DFT results

## Lu2Zn2Al4SiGe (space group Amm2)
PBEsol results
atomic volume: 17.5 Å3/atom

## NiRh4IrGa2 (space group P4/mmm)
r²SCAN results
atomic volume: 13.4 Å3/atom

## ScTi2Ir2 (space group I4/mmm)
r²SCAN results
atomic volume: 18.4 Å3/atom

## A15 V3Sn (space group Pm-3n, #223), +1% isotropic strain within the (001) plane
LDA results
atomic volume: 14.5 Å3/atom
observed: unstrained V3Sn (Pm-3n): volume 15.23 Å³/atom (diffraction)

## Ca4ZnHg3As4 (space group P1)
PET-MAD-S 1.6+D3(BJ) (machine-learned potential) results
atomic volume: 24.3 Å3/atom

## TlAgMnCl4 (space group P21/m, #11)
r2SCAN+U+rVV10 results
atomic volume: 25.8 Å3/atom

## BaSrMgWO6 (space group F-43m), at 7.5 GPa
PBEsol results
atomic volume: 12.2 Å3/atom

## C18H8N4Te2 (space group C2/m, #12), +2% isotropic strain within the (001) plane
rVV10 results
atomic volume: 11.3 Å3/atom

## CuCNSe (space group R3m)
PBEsol results
atomic volume: 19.2 Å3/atom

## RhPt (space group Pm-3m, #221)
MACE-MPA-0 (machine-learned potential) results
atomic volume: 15.6 Å3/atom

## C15H12N4O (space group P-1, #2)
r2SCAN+rVV10 results
atomic volume: 9.0 Å3/atom

## CsRbHg2Bi2 (space group P4mm, #99)
HISS+SOC results
atomic volume: 39.5 Å3/atom

## ordered TaW1.5Mo0.5 (space group Amm2, #38)
EAM (force field) results
atomic volume: 16.5 Å3/atom

## MnFe3N4 (space group Amm2, #38)
MACE-MPA-0 (machine-learned potential) results
atomic volume: 9.7 Å3/atom

## KLiBeS2 (space group I-4m2, #119)
r²SCAN results
atomic volume: 18.2 Å3/atom

## ZrFe4Sn (space group F-43m, #216)
r²SCAN results
atomic volume: 15.0 Å3/atom

## YAg2Ga2 (space group I4/mmm, #139), at a pressure of 7.5 GPa
PET-OMat-S (machine-learned potential) results
atomic volume: 18.5 Å3/atom

## Y3Co2Cu (space group P4/mmm, #123)
r²SCAN results
atomic volume: 20.0 Å3/atom

## Cu2RuPtZn (space group C2, #5)
HSE06 results
atomic volume: 13.3 Å3/atom

## Ag (space group Fm-3m), +1.5% biaxial strain in the (110) plane
SevenNet-0 (machine-learned potential) results
atomic volume: 18.3 Å3/atom
observed: unstrained Ag (Fm-3m): volume 17.05 Å³/atom (293 K, diffraction)

## Hf2MoSiC4 (space group P3m1, #156)
PBEsol results
atomic volume: 13.4 Å3/atom

## trititanium aluminide (Ti3Al) (space group Pmmn, #59)
r²SCAN results
atomic volume: 16.6 Å3/atom
observed: Ti3Al (P63/mmc): volume 16.72 Å³/atom (300 K, diffraction)

## C12H6N18ORb2 (space group C2/c, #15)
r2SCAN+rVV10 results
atomic volume: 12.8 Å3/atom
observed: volume 13.28 Å³/atom (diffraction)

## C12H12F5NO4Ti (space group P-1, #2)
r2SCAN+rVV10 results
atomic volume: 9.2 Å3/atom

## AcLaTl2Te3Se (space group C2/m, #12), +0.5% isotropic strain within the (001) plane
PBEsol results
atomic volume: 36.2 Å3/atom

## Pb4S2SeTe (space group I-4m2, #119), at a pressure of 1.5 GPa
r2SCAN+rVV10 results
atomic volume: 28.3 Å3/atom

## GeSiC (space group Imm2, #44), uniaxial strain ε = -1.5% along [100]
optB88-vdW results
atomic volume: 14.5 Å3/atom

## In3GaSe4 (space group P3m1), -0.8% uniaxial strain along [11-20]
r2SCAN+D3(BJ) results
atomic volume: 28.2 Å3/atom

## SmTh3N4 (space group Pm-3m, #221)
r²SCAN results
atomic volume: 17.0 Å3/atom

## Ni2AuSn2 (space group P3m1, #156), at a pressure of 3 GPa
r²SCAN results
atomic volume: 16.5 Å3/atom

## EuAl2CmO6 (space group Imm2, #44)
r²SCAN results
atomic volume: 10.5 Å3/atom

## RbK2Cu3P2 (space group R-3m, #166), uniaxial strain ε = +0.75% along [11-20]
PBEsol results
atomic volume: 23.0 Å3/atom